First-principles data

Compound	Symmetry	System	Functional	Remark	Result	observed
LiNbWO6	R3	-	r²SCAN+rVV10	-	maximum zone-center phonon frequency without the nonanalytic correction 978 1/cm; frequency of the most intense Raman mode in the 120–400 cm⁻¹ range 258 1/cm; absolute Raman efficiency of the dominant line in the 120–400 cm⁻¹ window 1835.2 10⁻⁹ per cm and steradian; combined scattering efficiency of all Raman peaks from 120 to 400 cm⁻¹ (longitudinal optical phonons omitted) 6652.8 10⁻⁹ per cm and steradian; area of the dominant Raman band in the 120–400 cm⁻¹ window normalised to the whole-spectrum area 18 %	-
Hf$_4$NiIr$_3$	Amm2, No. 38	-	r²SCAN	-	volume 17 A^3/atom	-
Rb$_2$PtC$_2$	P$\bar{3}$m1, No. 164	-	the Bethe-Salpeter equation (on r²SCAN's bands)	-	Bethe-Salpeter binding energy E$_b$ of the first singlet exciton 0.305 eV; energy of the first bright exciton relative to the lowest singlet exciton 38 meV; E(first non-dark singlet) − E(S$_1$) 0.000 meV; total oscillator strength density of the lowest-lying bright exciton 5.40 per nm³; oscillator strength f of the lowest-energy bright exciton, maximized over light polarization 16.2 per nm³; singlet–triplet energy gap ΔE$_{ST}$ 110.6 meV	-
Li$_9$Mn$_2$N$_4$H	I4/m, No. 87	-	the learned potential PET-OMATPES, at its own relaxed structure and not DFT's	-	V$_0$ (MLIP-relaxed structure) 9.51 A^3/atom; formation energy from a machine learning potential at its own optimized geometries -0.436 eV atom⁻¹; ML-potential decomposition energy (negative if stable, all structures relaxed with the same potential) 148 meV atom⁻¹	-
LiMoO$_3$	Imm2, No. 44	-	GGA-PBEsol	-	calculated density 4.85 g/cm^3; Fermi-level density of states 0.25 per eV per atom	-
CaSnN₂	#166	-	HSE06@PBE	-	theoretical band gap 1.2 eV	-
AlBNAs	R3m	-	GGA-PBEsol	doubtful: the gap is so narrow that the bands may be inverted	conduction-band effective mass 0.34 m₀	-
Tl3CdF5	P4/nmm	-	r²SCAN+rVV10	-	enthalpy of formation -2.1 eV atom⁻¹	-
HgFeI$_4$	I222, No. 23	-	r²SCAN+U+rVV10	-	volume 39 A^3/atom	-
Mg$_2$Ag$_2$Al	I4mm, No. 107	-	r²SCAN, for the best-conducting or the mean polarisation	-	energy of the first plasmon for the polarisation of highest conductivity or averaged over polarisations 10.40 eV	-
NbOS	-	sheet, bilayer, 180° twist, O on top of Nb	optB86b-vdW	-	DOS within ~0.2 eV of E$_F$ 1.184 states/eV per atom	-
La$_2$Be$_2$O$_5$	C2/c, No. 15	-	GGA-PBE	-	enthalpy of formation -2.9 eV atom⁻¹	-
chalcopyrite CuInS2	I-42d	-	PET-OMAD-S (machine-learned potential)	-	K$_0$ 73 GPa	bulk modulus 71.1 GPa (chalcopyrite)
GeSi$_9$C$_2$	P1, No. 1	neutral V$_{\mathrm{Si}}$ center (site 9 of 9), 24-atom host supercell	GGA-PBEsol	-	DOS within ~0.4 eV of E$_F$ 0.234 states/eV per atom	-
zinc-blende InSb	F-43m	neutral In interstitial, 32-atom cell, In-rich	SevenNet-l3i5+D3(BJ) (machine-learned potential)	-	defect formation enthalpy ΔH$_f$ 1.2 eV	-
Ba$_2$CrO$_4$	Pnma, No. 62	-	r²SCANh	-	electronic band gap (r2SCANh hybrid meta-GGA) 2.82 eV; difference between the direct and fundamental band gaps (r2SCANh) 0.00 eV	-
ZnMnSn$_2$O$_6$	R3, No. 146	-	r²SCAN+U	-	calculated density 6.41 g/cm^3; energy above the convex hull of competing phases 33 meV atom⁻¹	-
barium monoferrite (BaFe$_2$S$_4$)	-	-	r²SCAN+rVV10	-	electron density-of-states effective mass 7.57 m₀; smallest principal value of the conduction-band effective mass tensor 2.66 m₀; electron effective mass in the heaviest direction 3.20 m₀; vertical energy gap from the conduction band edge to the next band up 0.22 eV; m*$_{DOS}$,h 6.90 m₀; m$_h$* along the lightest direction 0.78 m₀	-
NaGe2N3	Cmc21	-	r²SCAN	-	ion-clamped dielectric constant 4.67; lowest optical phonon frequency at Γ 156 1/cm; highest Γ-point phonon frequency including LO–TO splitting 995 1/cm	-
In$_6$Te$_2$Se$_3$S	Cm, No. 8	sheet, 1 ML	PET-OMAD-S+D3(BJ) (machine-learned potential)	-	cleaving energy 0.5 J/m2	-
SrGaGeH	P3m1, No. 156	-	vdW-DF-C09	-	volume 19 A^3/atom	-
Zr$_2$Ni	I4/mcm, No. 140	pressure: 3 GPa	GGA-PBE	-	volume 18 A^3/atom	Zr2Ni (I4/mcm) at ambient pressure: volume 18.47 Å³/atom (diffraction)
NaCl-type BaS	-	biaxial ε$_∥$ = -1.5%, (111) plane	GLLB-SC	-	conduction-band effective mass 0.46 m₀	-
Li2ZnSiS4	I-42m	-	HSE	-	theoretical band gap 3.9 eV	Li2ZnSiS4 (orthorhombic): band gap 3.9 eV
KMoF$_4$	C2/c, No. 15	-	r²SCAN	-	maximum local magnetic moment 0.95 μB; net magnetization 0.00 T; energy of the lowest non-ferromagnetic order relative to the ferromagnetic state -234 meV per magnetic atom	-
stannite Ag$_2$CdGeSe$_4$	-	-	r²SCAN+rVV10	-	volume 26 A^3/atom	-
Cd$_2$Zn$_2$S$_3$Te (11$\bar{2}$0)	P3m1, No. 156	thickness t = 10.1 Å	GGA-PBEsol	-	theoretical lowest direct bandgap 1.167 eV	-
SrNiSn2	Cmcm	-	GGA-PBEsol	-	300 K nanowire resistivity for a square cross section 8 nm on a side 34.5 uOhm cm	-
Ni$_2$MnF$_6$	P4$_2$/mnm, No. 136	-	r²SCAN+U	-	maximum local magnetic moment 4.24 μB; net magnetization 0.00 T; energy of the lowest non-ferromagnetic order relative to the ferromagnetic state -26 meV per magnetic atom	-
cubic CdS	F$\bar{4}$3m, No. 216	-	LDA	-	conduction-band effective mass 0.10 m₀	CdS (hexagonal, P63mc): electron mass 0.21 m_e
Mn$_3$NiZnGa	P3m1, No. 156	-	r²SCAN	-	maximum local magnetic moment 3.77 μB; net magnetization 1.72 T; abs((N_↑ − N_↓)/(N_↑ + N_↓)) at E$_F$ 11 %; energy of the lowest non-ferromagnetic order relative to the ferromagnetic state 49 meV per magnetic atom	-
MgGa$_2$GeN$_4$	I$\bar{4}$, No. 82	-	GGA-PBEsol	-	C$_{33}$ 253.4 GPa; C$_{44}$ 136.1 GPa; polycrystalline Poisson's ratio ν (Hill average) 0.271; polycrystalline longitudinal sound velocity 7.552 km/s; v$_t$ (polycrystal) 4.234 km/s; Debye temperature derived from elastic moduli 621.2 K	-